Calculated properties

When Co2BaSi2O7 [#15] is calculated with DFT-HSE06, the computed lowest direct bandgap is 4.65 eV.
We ran r2SCAN+rVV10 on Rh2ZnSiS6 [#74] and found that its computed lowest direct bandgap is 1.17 eV.
We ran r2SCAN+rVV10 on TcPbI6 [#12] and found that its computed lowest direct bandgap is 1.06 eV and its computed band gap including spin-orbit coupling is 0.93 eV.
When C10H10Br2CdN2S2 [#43] is calculated with r2SCAN+rVV10, the computed lowest direct bandgap is 2.87 eV.
When Cs2SiS3 [#12] is calculated with DFT-HSE06, the computed lowest direct bandgap is 4.08 eV, the computed band gap including spin-orbit coupling is 4.05 eV, the theoretical density is 3.13 g/cm³ and the signed distance to the hull of all other phases (positive above) is -45 meV per atom.
We ran DFT-HSE06 on GaP2O6F [#15] and found that its computed lowest direct bandgap is 7.09 eV and its computed band gap including spin-orbit coupling is 6.90 eV.
We ran an optimally tuned hybrid with spin-orbit coupling on chalcopyrite ZnGeP2 [I-42d] (on the r2SCAN structure) and found that its computed lowest direct bandgap is 2.05 eV. In experiments on it, the smallest direct gap is 2.37 eV (chalcopyrite, 298 K).
We ran DFT-HSE06 on ZnFr2Ge [#63] and found that its computed lowest direct bandgap is 0.36 eV, its computed band gap including spin-orbit coupling is 0.37 eV and its computed spin-orbit-corrected direct band-gap energy is 0.37 eV.
When arsenic trioxide (As2O3) [#160] is calculated with r2SCAN+U, the computed lowest direct bandgap is 3.79 eV. Experimentally, As2O3 (monoclinic, P21/c) has a band gap of 4.0 eV.
When Pd3NiK2F12 [#1] is calculated with DFT-HSE06, the computed lowest direct bandgap is 2.42 eV.
We ran DFT-HSE06 on tellurite (tellurium dioxide) and found that its computed lowest direct bandgap is 3.87 eV, its computed band gap including spin-orbit coupling is 3.75 eV and its computed spin-orbit-corrected direct band-gap energy is 3.81 eV. Experiment gives TeO2 (Pbca) an optical gap of 3.7 eV (optical absorption).
When AgSi2As3 [Imm2] is calculated with DFT-HSE06, the computed lowest direct bandgap is 0.17 eV.
When VPuO5 [#15] is calculated with DFT-HSE06, the computed lowest direct bandgap is 2.44 eV.
When TlBSe4 [C2/c] is calculated with DFT-HSE06, the computed lowest direct bandgap is 2.20 eV, the computed band gap including spin-orbit coupling is 1.83 eV and the computed spin-orbit-corrected direct band-gap energy is 2.13 eV.
When GaTbRb2Si4O12 [#15] is calculated with DFT-HSE06 (remark: 4f levels left out), the computed lowest direct bandgap is 5.93 eV.
We ran DFT-HSE06 on Sr2H3F [Pmc21] and found that its computed lowest direct bandgap is 5.38 eV and its computed band gap including spin-orbit coupling is 5.15 eV.
We ran DFT-HSE06 on InS [P-6m2] and found that its computed lowest direct bandgap is 1.66 eV and its computed band gap including spin-orbit coupling is 1.66 eV. Experimentally, InS (orthorhombic, Pnnm) has a smallest direct gap of 2.58 eV (single crystal, 10 K, optical absorption) and a band gap of 2.11 eV (single crystal, 10 K, optical absorption).
When C16H16Cl4N2O6U [#2] is calculated with r2SCAN+rVV10, the computed lowest direct bandgap is 2.64 eV and the computed band gap including spin-orbit coupling is 2.36 eV.
When InSbS3 [#62] is calculated with HSEsol, the computed lowest direct bandgap is 2.25 eV and the theoretical density is 4.73 g/cm³.
When SnRhLi4O6 [#5] is calculated with DFT-HSE06, the computed lowest direct bandgap is 1.87 eV.
We ran r2SCAN+U on Sr2CrSbO6 [P21/c] and found that its computed lowest direct bandgap is 2.12 eV and its computed band gap including spin-orbit coupling is 2.10 eV.
When Ge2As2Te5 [#164] is calculated with DFT-HSE06, the computed lowest direct bandgap is 0.37 eV.
We ran HSE06+D3 on lead(II) oxide (PbO) [#85] and found that its computed lowest direct bandgap is 2.43 eV, its computed band gap including spin-orbit coupling is 2.00 eV, its theoretical density is 9.08 g/cm³ and its signed distance to the hull of all other phases (positive above) is 28 meV per atom. Measurements on PbO (P4/nmm) find a smallest direct gap of 2.84 eV (300 K, optical absorption). Measurements on PbO (phase not stated) find a density of 9.36 g/cm³ (given as specific gravity). Measurements on PbO (α-PbO litharge, tetragonal, P4/nmm) find a band gap of 1.92 eV.
When (NH4)2SrFe(CN)6·2H2O [#15] is calculated with DFT-HSE06, the computed lowest direct bandgap is 5.95 eV and the computed band gap including spin-orbit coupling is 5.87 eV.